First-principles data

orthorhombic Sc2Al3N5 in Imm2 by PET-OMat-S (machine-learned potential) => average volume per atom 12.1 Å^3/atom
hexagonal GaAl2C in P6_3/mmc by r2SCAN => average volume per atom 13.3 Å^3/atom
tetragonal WCo2Ni in P4/mmm by r2SCAN => average volume per atom 11.5 Å^3/atom
tetragonal Mg3Cu4In in I4/mmm by r2SCAN => average volume per atom 15.4 Å^3/atom
rhombohedral Y3In3UTe8 in R-3m by r²SCAN+rVV10 => average volume per atom 35.0 Å^3/atom
monoclinic NdCuS2 in P2_1/c by r2SCAN => average volume per atom 19.9 Å^3/atom; vs measured: volume 19.83 Å³/atom (diffraction)
tetragonal YHf2Rh2 in I4/mmm by r2SCAN => average volume per atom 21.4 Å^3/atom
orthorhombic Mo2SiP in Pmc2_1, superlattice with a 1 + 1 repeat by r2SCAN => average volume per atom 14.7 Å^3/atom